compound  symmetry  system  theory  remark  average volume per atom [Å^3/atom]  expt.
HfPt₅Al  P4/mmm  -  DFT (r2SCAN)  -  16.1  -
WF₅  C2/c  +2.4% isotropic strain within the (001) plane  rVV10  -  14.6  -
Ba₂SiAs₃  Cmce  -  r²SCAN+rVV10  -  29.6  -
Sc₆LiCd₂Ga₃  Immm  -  DFT (r2SCAN)  -  19.8  -
Nb12MoO33  P1  -  DFT (r2SCAN)  -  13.9  -
Nb₂O₅  Ama2  -  DFT-PBEsol  -  22.7  Nb2O5 (C2/c): volume 11.91 Å³/atom (diffraction)
Ca7LaN3  P3m1  -  r²SCAN+rVV10  -  26.6  -
Cd₇Se₅Te₂  R3̄m  -  DFT-PBEsol  -  23.6  -
LaScO3  Imma  -  DFT (r2SCAN)  -  13.3  LaScO3 (Pnma): volume 13.31 Å³/atom (diffraction)
NiMn(PO₄)₂  P2₁/m  -  r²SCAN+U  -  10.6  -
Cs₂KYH₆  P4/mmm  -  DFT (r2SCAN)  -  20.2  -
Ti₃NbAl₈  Cm  under uniaxial strain of +2% in the [010] direction  DFT-PBEsol  -  15.8  -
FeW₃  Fm3̄m  -  AM05  -  14.5  -
Zr₆PtSn₂  P6̄2m  -  DFT (r2SCAN)  -  22.1  -
V₄FeTe₄  I4/m  -  PET-OMat-S (machine-learned potential)  -  20.4  -
ordered Ba₀.₅Ca₀.₅ZnSn  Imm2  under 4 GPa  DFT-PBEsol  doubtful: it relaxed to a cell whose proportions differ from the given one's by over 8%  24.6  -
KSmHP3O10  P-1  -  DFT (r2SCAN)  -  13.2  -
Pt₂Au  I4/mmm  -  HISS  -  15.8  -
EuAuZn₂Ge  Fmm2  -  hybrid DFT (HSE06)  -  20.6  -
dimorphite (As₄S₃)  -  -  vdW-DF2  -  30.9  volume 26.28 Å³/atom (diffraction)
La₂AgSi  Fm3̄m  -  PET-OMAD-S (machine-learned potential)  -  25.2  -
YHgTl  P3̄m1  -  DFT (r2SCAN)  -  25.8  -
RbCo₃O₆  C2/m  -  PET-OMat-S (machine-learned potential)  -  14.4  -
Ta₅Mo₃  C2/m  -  DFT (r2SCAN)  -  17.0  -